Computed values

Compound & Symmetry & Case & experiment & Theory & Remark & Result \\
\hline
NbBr$_4$ & C2/m, #12 & - & - & r²SCAN+rVV10 & - & average partial charge on niobium by Bader partitioning 1.87 e; average partial charge on bromine by Bader partitioning -0.47 e \\
Ti$_3$Ru$_2$Au & P4/mmm, #123 & - & - & r2SCAN meta-GGA & - & shortest Ti–Ru bond length 2.64 Å; shortest Ti–Au bond length 2.85 Å \\
α-Na$_3$AlH$_6$ & - & valence-band holes & - & r²SCAN with spin–orbit coupling & - & Seebeck coefficient at 600 K and a carrier concentration of 1e+18 cm⁻³ 692 uV/K; Seebeck coefficient at 600 K and a carrier concentration of 1e+19 cm⁻³ 494 uV/K; Seebeck coefficient at 600 K and a carrier concentration of 1e+20 cm⁻³ 298 uV/K; Seebeck coefficient at 600 K and a carrier concentration of 1e+21 cm⁻³ 122 uV/K \\
Sr$_4$GeBi & C2/c, #15 & - & - & r2SCAN meta-GGA & - & magnetic polarization J 0.015 T; spin polarization at the Fermi level -64 % \\
Tl$_3$MoCl$_7$ & Cm, #8 & - & - & r²SCAN+U+rVV10 & - & V$_{zz}$(Mo) -13.4 ×10²¹ V/m²; molybdenum electric field gradient (EFG) asymmetry parameter 0.10; unsigned quadrupole coupling constant (QCC) of Mo 7.10 MHz; highest pure quadrupole resonance frequency of molybdenum 2.13 MHz \\
Zr on GaP(100) & - & - & - & r2SCAN meta-GGA & - & areal energy density of the interface -1.84 J m⁻² \\
Zr$_5$Ga & P$\bar{6}$2m, #189 & - & - & r2SCAN meta-GGA & - & Drude plasma energy ħΩ_p 2.51 eV; √⟨v_F²⟩ 2.70 ×10⁵ m/s; resistivity–mean free path product (ρλ) 21.9 ×10⁻¹⁶ Ω m²; lowest plasma frequency ω$_p$ 2.34 eV; ω$_p$,max 2.81 eV; ρλ along the most favorable axis 19.0 ×10⁻¹⁶ Ω m² \\
BiSb$_3$Te$_6$ & R$\bar{3}$m, #166 & terbium atom occupying a bismuth lattice site ($\mathrm{Tb_{Bi}}$), in the growth that favours it most & - & r²SCAN+rVV10 with HSE06 band edges & - & formation energy at the VBM for charge state 0 0.43 eV \\
Cu$_2$ZnSiTe$_4$(001) covered by Ni$_2$Si(001) & - & - & - & r²SCAN+rVV10 with HSE06 band edges & this method failed a lab check: a barrier's change between two metals on one substrate & n-type barrier height 0.46 eV; p-type barrier height 0.42 eV \\
Y$_2$VO$_4$(AsO$_4$) & I$\bar{4}$m2, #119 & at 300 K & - & r2SCAN meta-GGA & - & lattice thermal conductivity (k$_L$) 9.6 W/m·K; isotopically pure lattice thermal conductivity 9.6 W/m·K; κ$_{lat}$ (grain size 100 nm) 6.5 W/m·K; lattice heat diffusivity 4.1 mm²/s; constant-volume volumetric heat capacity ρc_v 2.31 MJ/(m³ K); anharmonic phonon line width in % of frequency (heat-capacity-weighted average) 1.6 \\
Rb$_2$WS$_4$ & Pnma, #62 & at 300 K & - & r²SCAN+rVV10 & - & 50% thermal conductivity accumulation frequency 25 cm-1; 90% thermal conductivity accumulation frequency 53 cm-1 \\
Sr2MnSi2O7 & P-421m & - & - & r²SCAN+U and HSE06 & - & electronic contribution to the dielectric constant 2.75; ε$_{ion}$ 6.06; refractive index (RI) 1.66; refractive index anisotropy (Δn) 0.019; reflectance R (hν < E$_g$) 0.061; α$_e$ 15.0 Å³ per formula unit \\
Sr2Au10AlGa & P-4m2 & -1% uniaxial strain along [001] & - & r2SCAN meta-GGA & - & near-Fermi-level density of states (DOS, window half-width ≈ 0.4 eV) 0.314 states/eV per atom; tension-positive uniaxial stress -1.445 GPa \\
ε-Ti2N & P42/mnm & - & volume = 12.37 Å³/atom (diffraction) & HSE06 hybrid DFT & - & atomic volume 12.1 Å^3/atom \\
SrCa$_2$BN$_3$ & P4/mmm, #123 & valence-band holes & - & r²SCAN with spin–orbit coupling & The undoped crystal's own electrons and holes change the coefficient by 10 μV/K or more up to 10¹⁹ per cm³ at 600 K and up to 10¹⁹ at 900 K, and the second set's often at heavier doping and lower temperature too. Those values, of which some even have their sign reversed, hang on the gap, and on giving electrons and holes the same relaxation time. r2SCAN usually makes a gap too narrow. HSE06 gives these bands a gap of 0.87 eV & maximum power factor divided by relaxation time at 300 K 11 ×10¹⁰ W/(m K² s); maximum power factor divided by relaxation time at 600 K 25 ×10¹⁰ W/(m K² s); maximum power factor divided by relaxation time at 900 K 37 ×10¹⁰ W/(m K² s) \\
SrIn$_2$O$_4$ & I4/mmm, #139 & - & - & MACE-MPA-0+D3(BJ) (machine-learned potential) & - & formation energy per atom -2.02 eV atom⁻¹ \\
KCdSeF & P6$_3$mc, #186 & - & - & r²SCAN+rVV10 shifted to the HSE06 gap & - & static refractive index n(0) 1.99; electronic contribution to the dielectric constant 3.96; real part of the complex refractive index at 589 nm 2.12; Δn (long-wavelength limit) 0.298; Δn(589 nm) 0.423; direct absorption edge (α = 1 μm⁻¹) 2.58 eV \\
Pr$_2$O$_2$(CO$_3$) & Cmcm, #63 & - & - & r²SCAN shifted to the HSE06 gap & 4f levels left out & direct absorption edge (α = 1 μm⁻¹) 5.88 eV; calculated absorption threshold measured from the band-gap energy 0.42 eV; direct absorption edge (α = 10 μm⁻¹) 6.64 eV; linear absorption coefficient (direct transitions, 589 nm) 0.00 per μm; ideal solar cell efficiency η (thickness L = 0.5 μm, direct absorption) 0.0 % \\
Mg8IrZn2 & Imm2 & - & - & r2SCAN meta-GGA & - & DOS at E$_F$ with SOC 0.35 per eV per atom; cohesion energy calculated with SO coupling 2.23 eV atom⁻¹ \\
Ba$_3$Sr$_3$As$_2$PBr$_3$ & Cm, #8 & - & - & GGA-PBEsol & doubtful & direction-averaged optical dielectric constant 6.102; zero-frequency electronic refractive index (directional average) 2.470 \\
MgNiTi(PO$_4$)$_3$ & R3c, #161 & - & - & r²SCAN+U & - & D$_{calc}$ 3.24 g/cm³ \\
AsSe2 & C2/m & - & - & r²SCAN+rVV10 & - & monolayer electron affinity 4.11 eV; out-of-plane distance between a layer's outermost nuclei 3.08 Å; interlayer spacing in the crystal 4.94 Å; distance of closest approach between atoms of different layers 3.30 Å \\
TiO(SO$_4$) & C2/c, #15 & - & - & r²SCAN+rVV10 & - & shear modulus 50 GPa; E-modulus 124 GPa \\
Y$_2$MnF$_8$ & C2/m, #12 & - & - & HSE06 hybrid DFT & - & max abs(m) in Mn atomic spheres 4.39 μB \\
Y$_3$CO & C2/m, #12 & spin-orbit: if heavy & - & r²SCAN with the coupling to phonons & - & Sommerfeld coefficient γ (r2SCAN, SOC-corrected where applicable) 7.88 mJ/(mol K²) \\
RhPtGa4 & P4/mmm & - & - & r2SCAN meta-GGA & - & unscreened Drude plasma frequency ħω_p 7.72 eV; energy of the lowest-lying plasmon 14.92 eV; plasmonic figure of merit −ε′/ε″ at 633 nm 2.3; solar absorptivity of the opaque material 25 %; fraction of daylight transmitted by a 10-nm-thick film 49 %; spectral width of the hyperbolic regime 0.00 eV \\
SrSn$_2$O$_3$ & Pcca, #54 & - & - & r²SCAN+rVV10 & - & ⟨V$_{Bader}$⟩(Sr) 17.3 Å³; ⟨V$_{Bader}$⟩(Sn) 31.1 Å³; ⟨V$_{Bader}$⟩(O) 17.0 Å³ \\
La$_3$RhGa$_3$Si$_2$ & P$\bar{6}$2m, #189 & - & - & r2SCAN meta-GGA & - & resistivity × MFP, worst axis 46.7 ×10⁻¹⁶ Ω m² \\
AgAlS$_2$ & P3m1, #156 & -1.6% biaxial strain in the (11-20) plane & unstrained AgAlS2 (P3m1): volume = 18.14 Å³/atom (diffraction) & SOGGA & - & atomic volume 17.3 Å^3/atom \\
Mg$_2$Co$_5$PtB$_2$ & P4/mbm, #127 & - & - & r2SCAN meta-GGA & - & DOS at E$_F$ with SOC 0.53 per eV per atom; cohesion energy calculated with SO coupling 4.52 eV atom⁻¹ \\
Ba$_2$CaMnO$_6$ & Fm$\bar{3}$m, #225 & - & - & PBEsol+DMFT & - & largest local d moment surviving at long times in the paramagnet 1.159 μB; largest instantaneous d-shell magnetic moment 2.094 μB \\
Hg$_7$Cu & Fmmm, #69 & - & - & r2SCAN meta-GGA & without LO-TO splitting & maximum zone-center phonon frequency (no LO-TO splitting) 139 cm-1 \\